Calculated properties

formula; space group; functional; bulk modulus [GPa]; experiment
ZrPt6In; P4/mmm; DFT-r2SCAN; 226; -
ordered Mg0.5Zn0.5MnO3; R3; r2SCAN+U; 185; -
Mo3Pt5; Pbam; DFT-PBEsol; 293; -
Al3Ni2; I4/mmm; DFT-PBEsol; 150; -
C32H20N4; P-1; r2SCAN+rVV10; 13; -
Ru2Si; Pnma; DFT-r2SCAN; 281; -
Ge6KRh4; I-42m; DFT-r2SCAN; 127; -
Be3Te4Zn; I-42m; r2SCAN+rVV10; 59; -
AlO32Ti15; Cm; r2SCAN+U; 192; -
Ge3Ti2Zn; Amm2; DFT-r2SCAN; 119; -
Ag8SiS6; Pna21; DFT-r2SCAN; 50; -
2H-cuprous chromite; -; r2SCAN+U; 170; CuCrO2 (3-layer polytype, R-3m): bulk modulus = 156 GPa (powder, synchrotron XRD in diamond anvil cell)
MnP-type nickel germanide; -; DFT-r2SCAN; 149; -
CaRu2IrB2; Cmmm; DFT-r2SCAN; 221; -
Ca2FeO6Sb; P21/m; r2SCAN+U; 166; -
Co2NZr8; C2/m; DFT-r2SCAN; 114; -